Calculated properties

Within r2SCAN, AlW4Se8 (space group F-43m) is found to have an elastic shear modulus of 52.9 GPa, an elastic modulus (E) of 133 GPa, a Poisson's ratio ν of 0.26, a calculated density of 8.63 g cm⁻³, a bulk modulus of elasticity of 91.3 GPa and a universal anisotropy of 0.12.
Within r2SCAN, CuZn13 (space group C2/m, No. 12) is found to have a mean Bader basin volume V_Bader of Cu of 12.7 Å³ and a mean Bader basin volume V_Bader of Zn of 14.2 Å³.
C-type Pr2O3 (110) deposited on BaMgF4 (010) was studied in r2SCAN+rVV10 with HSE06 band edges (remark: 4f levels left out), where its valence-band edge of Pr2O3 above that of BaMgF4 equals 3.25 eV and its conduction-band edge of Pr2O3 above that of BaMgF4 equals -1.17 eV.
When Pd (Fm-3m) is measured, the volume is 14.71 Å³/atom (diffraction). Within AM05, Pd (space group R-3m, No. 166) is found to have a volume of 14.5 A^3/atom.
Within r2SCAN+rVV10, Cu2MoSe4 (space group P-42m, No. 111) (temperature: 600 K) is found to have a κph ∥ a of 3.1 W/(m K), a b-axis lattice thermal conductivity of 3.1 W/(m K) and a κL,c of 0.58 W/(m K).
Within r2SCAN, FeIr2Pt (space group I-4m2, No. 119) is found to have a reflectance at a wavelength of 450 nm of 70 %, a reflectance at a wavelength of 550 nm of 68 %, a reflectance at a wavelength of 633 nm of 67 % and a reflectance at a wavelength of 650 nm of 66 %.
C22H26Cl2N6Pd (space group P-1, No. 2) was studied in HSE06, where its calculated minimum direct band gap equals 4.09 eV and its calculated E_gap with SO coupling equals 3.99 eV.
Within r2SCAN, NaTaN2 (space group R-3m, No. 166) (at 10 GPa) is found to have a ΔV/V0 of -6.079 %.
PH4Br (space group P4/nmm, No. 129) was studied in r2SCAN+rVV10, where its P RMS displacement per axis at 0 K equals 0.068 Å, its H RMS displacement per axis at 0 K equals 0.154 Å and its Br RMS displacement per axis at 0 K equals 0.055 Å.
Within a hybrid's calculation of manganese's light (HSE06 ΔSCF on r2SCAN+U's structure, scaled to measurement), Cs2Mg2W3O12 (space group P213) is found to have an Eem(Mn²⁺) of 1.875 eV.
Within SOGGA11, Tl3TaTe4 (space group I-43m) is found to have a lowest optical-branch frequency at the BZ center (negative for an imaginary mode) of -50.62 cm⁻¹.
Within r2SCAN and r2SCAN+rVV10, Tl2CdSnTe4 (space group I-42m, No. 121) (remark: signs depend on the cell's orientation) is found to have a r41 (electronic contribution) of 2.40 pm/V and a r63 (electronic contribution) of 2.64 pm/V.